Calculated properties

Within r²SCAN, BaGa4Pt2Rh in R-3m, rhombohedral is found to have a bulk elastic modulus of 89 GPa. Within PBE0-1/3+SOC, Be2MgS2Se in Cc, monoclinic (+2.4% uniaxial strain along [001]) is found to have a mean atomic volume of 18 Å^3/atom. F18Mn7 in P-1, triclinic was studied in r²SCAN+U, where its Curie–Weiss θ equals 245 K. AgPtIrO6 in P-31c was studied in r²SCAN, where its rms displacement of Ag along c at 298 K equals 0.097 Å, its r.m.s. amplitude of thermal vibration of Ag transverse to the c-axis at T = 298 K equals 0.082 Å, its rms displacement of Pt along c at 298 K equals 0.088 Å, its r.m.s. amplitude of thermal vibration of Pt transverse to the c-axis at T = 298 K equals 0.065 Å, its rms displacement of Ir along c at 298 K equals 0.089 Å and its r.m.s. amplitude of thermal vibration of Ir transverse to the c-axis at T = 298 K equals 0.065 Å. Within r²SCAN and r²SCAN+rVV10, C6H15NO8 in P2_1, monoclinic is found to have a static dielectric constant of 4. dolomite-type B2O6SnSr in R-3, rhombohedral was studied in r²SCAN+rVV10, where its mean atomic volume equals 12 Å^3/atom. When it is measured, the volume is 11.82 Å³/atom (diffraction). Au4Ba3In4 in Immm, orthorhombic was studied in r²SCAN, where its partial DOS of Ba 5d states at E_F per eV and Ba atom equals 0.53, its partial DOS of Au 5d states at E_F per eV and Au atom equals 0.050, its partial DOS of In 5s states at E_F per eV and In atom equals 0.055 and its partial DOS of In 5p states at E_F per eV and In atom equals 0.39. Li16N8Nb2O in R-3, rhombohedral was studied in r²SCAN shifted to the HSE06 gap, where its ordinary index n_o at 589 nm (E ⊥ c) equals 2.23 and its index of refraction for c-polarized light (589 nm) equals 2.21. Np2O7Rb2Sr in I4/mmm, tetragonal was studied in r²SCAN+U, where its largest magnetic moment from the spin density integrated over an atomic sphere equals 1.74 Bohr magnetons, its average spin splitting in the highest 1 eV of occupied states equals 0.024 eV, its mean spin splitting ⟨ΔE_s⟩ of the empty bands (lowest 1 eV) equals 0.024 eV and its energy difference E_non-AM − E_AM between the most stable non-altermagnetic and altermagnetic orders equals 0.0 meV per magnetic atom. Within r²SCAN, Cu2MnZn in Fm-3m, cubic is found to have a mean Mn Bader volume of 11.6 Å^3, a mean Cu Bader volume of 13.4 Å^3 and a mean Zn Bader volume of 12.6 Å^3. Within r²SCAN, BaO3Se in Pnma, orthorhombic is found to have a second-order elastic constant C44 of 35.0 GPa, a second-order elastic constant C55 of 23.1 GPa and a second-order elastic constant C66 of 18.3 GPa. Within r²SCAN+U, F6MnMoTl in P-31c, trigonal is found to have an electric field gradient V_zz at Tl of -5.25 ×10²¹ V/m², an asymmetry parameter of the electric field gradient at Tl of 0.00, an electric field gradient V_zz at Mn of 2.35 ×10²¹ V/m², an asymmetry parameter of the electric field gradient at Mn of 0.00, an unsigned quadrupole coupling constant (QCC) of Mn of 18.8 MHz and a Mn NQR frequency ν_NQR (highest line) of 5.63 MHz. Within r²SCAN, CuPtZn2 in Pmmn, orthorhombic is found to have a mean atomic volume of 13 Å^3/atom. C3Si7 in Cm, monoclinic (+2.4% biaxial strain in the (001) plane) was studied in v2-sregTM, where its calculated band-gap energy equals 0.0 eV. Ag3O2(CO3)2 in P21/c was studied in r²SCAN, where its B/G ratio equals 2.58, its longitudinal sound velocity equals 3.81 km/s, its shear wave velocity equals 1.93 km/s, its Debye-averaged speed of sound equals 2.16 km/s, its T_Debye equals 272 K and its minimum lattice thermal conductivity equals 0.76 W m-1 K-1. Within r²SCAN, a W dopant on a Zr site in SZr in P4/nmm, tetragonal (1 in 16) is found to have a cell parameter a of 3.578 Å, a cell length c of 5.733 Å, a mean distance between the dopant and its 6 nearest neighbours of 2.670 Å and a change in cell volume per atom of 1.950 %.